Q: What does r2SCAN give for monoclinic Ca3Er2UN6 in C2/m?
A: The volume is 14.5 Å³ per atom.

Q: What does r2SCAN shifted to the HSE06 gap give for tetragonal InAlP2 in I-42d?
A: The refractive index at long wavelengths is 2.84, the electronic permittivity is 8.09, the refractive index at 589 nm is 3.11, the birefringence at long wavelengths is 0.039, the birefringence at 589 nm is 0.052 and the onset of direct absorption at 1 per μm is 2.75 eV.
In the lab, InAlP2 (alloy, F-43m) shows a refractive index of 2.9251 (film, at 1735.21 nm, spectroscopic ellipsometry at 1.735 µm).

Task: estimate the r2SCAN result for rhombohedral LaMgPdAg in R3m.
Answer: quadrupole coupling size (Mg) 11.6 MHz, highest NQR line (Mg) 3.48 MHz, field gradient Vzz (Pd) 7.91 ×10²¹ V/m², field gradient's asymmetry (Pd) 0.00, quadrupole coupling size (Pd) 126 MHz and highest NQR line (Pd) 37.9 MHz

Q: What does r2SCAN+U give for Pt2VO6 in I4/m (temperature: 300, grain: 50)?
A: The share of the heat-carrying phonons' scattering that is by four-phonon collisions at 300 K by the Boltzmann equation in r2SCAN+U is 2.6 %, the free path beyond which half of the heat is carried at 300 K by the Boltzmann equation in r2SCAN+U is 239.1 nm and the share of the lattice thermal conductivity in r2SCAN+U at 300 K that is left in grains of 50 nm is 24 %.

Task: estimate the r2SCAN result for Y2Cr2C3 in C2/m.
Answer: log moment slope with log volume 4.56 and hydrostatic bulk modulus 154 GPa

Task: estimate the r2SCAN result for an isolated sheet of Nb2Pt2SeS3Te4.
Answer: density of states within about 0.4 eV of the Fermi level 0.475 states/eV per atom and energy of mixing from NbPtSe2Te2 and NbPtS2Te2 as such sheets 1.356 meV/atom

Q: What does r2SCAN give for rhombohedral Sc2CoZn16 in R3m?
A: The net moment is 0.00 μB per atom.

Q: What does r2SCAN give for tetragonal Ti5Al2Sn in I4/mmm?
A: The interband ε2 (3 eV) is 13 and the interband ε2 (5 eV) is 7.4.

Q: What does PBEsol give for cubic In2Si2O7 in Fd-3m (at 5 GPa)?
A: The volume is 9.4 Å³ per atom.
Experiment gives In2Si2O7 (C2/m) at ambient pressure a volume of 11.89 Å³/atom (300 K, diffraction).

Q: What does HSE06 give for Sc vacancy in La2ScAlO6 in P21/c?
A: The transition level below conduction band (+3/+2) is 5.82 eV, the transition level above valence band (+2/+1) is 0.41 eV, the transition level below conduction band (+2/+1) is 5.50 eV, the transition level above valence band (+1/-3) is 1.23 eV and the transition level below conduction band (+1/-3) is 4.68 eV.

Task: estimate the r2SCAN result for FeB2 in Pnma.
Answer: rms displacement along one axis at 298 K (Fe) 0.042 Å and rms displacement along one axis at 298 K (B) 0.063 Å

Task: estimate the r2SCAN result for rhombohedral double perovskite Ba2BiSbO6 (-2% biaxial strain in the (0001) plane).
Answer: energy relative to the unstrained cell 8.827 meV/atom and mean in-plane stress, positive in tension -4.470 GPa

Task: estimate the r2SCAN result for CaIrO3-type MgGeO3(021) (terminated by half a plane of Ge, with O beneath).
Answer: filled surface states above valence top 0.42 eV, empty surface states below conduction bottom 0.22 eV and tensile surface stress averaged over directions -1.5 N/m

Task: estimate the r2SCAN+rVV10 result for monoclinic C10H12Cl2CuO6 in C2/c.
Answer: gap slope with pressure -134 meV/GPa, theoretical gap slope with log volume 2.31 eV, theoretical least direct gap slope with log volume 2.31 eV and hydrostatic bulk modulus 17.2 GPa

Task: estimate the r2SCAN+U result for orthorhombic Na3Pu2F8 in Cmmm.
Answer: net moment 0.85 μB per atom

Task: estimate the r2SCAN+rVV10 result for a randomly mixed alloy of CdxMg1−xSe (x = 0.886) in P63mc.
Answer: volume 28.1 Å³ per atom

Task: estimate the r2SCAN result for CoPtBr6 in C2/m (spins ferromagnetic).
Answer: largest spin moment on one atom 2.569 μB

Q: What does r2SCAN give for orthorhombic Ca4Ni4Ge3(100) in Cmcm (Ca4Ni4Ge3-terminated, with Ca4Ni4Ge3 beneath)?
A: The outer atoms move out from slab middle (Ni) is -0.20 Å.

Q: What does HSE06+BSE give for tetragonal ZrGeO4 in I-4m2?
A: The binding energy of the lowest direct exciton is 0.686 eV, the energy of the lowest bright exciton is 4.513 eV and the refractive index at 589 nm with excitons is 2.052.

Q: What does PBEsol+DMFT give for orthorhombic GaVO4 in Cmcm (-1.5% uniaxial strain along [100])?
A: The largest lasting moment of a d shell in the paramagnet is 0.035 μB and the largest instantaneous moment of a d shell is 1.473 μB.

Q: What does r2SCAN + SOC give for Cr2NiPd6 in Fmmm?
A: The orbital moments (spins along b, Ni) is 0.046 μB.

Task: estimate the r2SCAN+rVV10 result for Zr2TaTe6 in C2/m.
Answer: density of states within about 0.2 eV of the Fermi level 0.429 states/eV per atom

Q: What does r2SCAN give for tetragonal Cs2SI4Br2 in I4/mmm?
A: The mean electron mass is 0.30 electron masses.

Q: What does r2SCAN+rVV10 give for Pt(100) [Fm-3m]/BaCO3(101) [Pnma] (remark: this method failed a lab check: work of separation)?
A: The work of separation is 0.750 J/m².

Task: estimate the PBEsol result for monoclinic Bi2Ge2O7 in C2/m.
Answer: volume 14.8 Å³ per atom

Task: estimate the HSE06 result for monoclinic LaMoN3 in Pm.
Answer: theoretical band gap 0.96 eV

Q: What does r2SCAN with HSE06 band edges give for an Er-for-Sn substitution in monoclinic Sn(SO3)2 in P21/c (remark: further charges may be stable; 4f levels left out)?
A: The transition level above valence band (0/-1) is 1.97 eV and the transition level below conduction band (0/-1) is 2.41 eV.

Q: What does r2SCAN give for tetragonal La2RuPt3Ga4 in P-4m2?
A: The elastic constant (C11) is 181 GPa, the elastic constant (C12) is 106 GPa, the elastic constant (C13) is 106 GPa, the elastic constant (C33) is 178 GPa, the elastic constant (C44) is 39.6 GPa and the elastic constant (C66) is 33.7 GPa.

Q: What does r2SCAN give for hexagonal MnFeGa in P63/mmc?
A: The shear modulus is 79.8 GPa, the Young's modulus is 203 GPa, the Poisson ratio is 0.27, the density is 7.50 g/cm³, the hydrostatic bulk modulus is 147 GPa and the universal anisotropy index is 0.37.

Q: What does r2SCAN give for orthorhombic ScPdZn2 in Cmcm?
A: The states at the Fermi level is 0.53 per eV per atom.

Q: What does HISS give for rhombohedral SnTiO3 in R-3m (on the lattice of ZnTiO3) (remark: doubtful: a control may not isolate what it is meant to, or may not be quite as described)?
A: The theoretical band gap is 1.33 eV.
As measured, unstrained SnTiO3 (R-3) has a band gap of 1.82 eV (powder, diffuse reflectance).

Task: estimate the HSE06 + SOC result for electrons in the conduction band of monoclinic SrP2 in P21/c.
Answer: Seebeck coefficient at 600 K (doping 1e+18 per cm³) -529 μV/K, Seebeck coefficient at 600 K (doping 1e+19 per cm³) -334 μV/K, Seebeck coefficient at 600 K (doping 1e+20 per cm³) -164 μV/K and Seebeck coefficient at 600 K (doping 1e+21 per cm³) -83 μV/K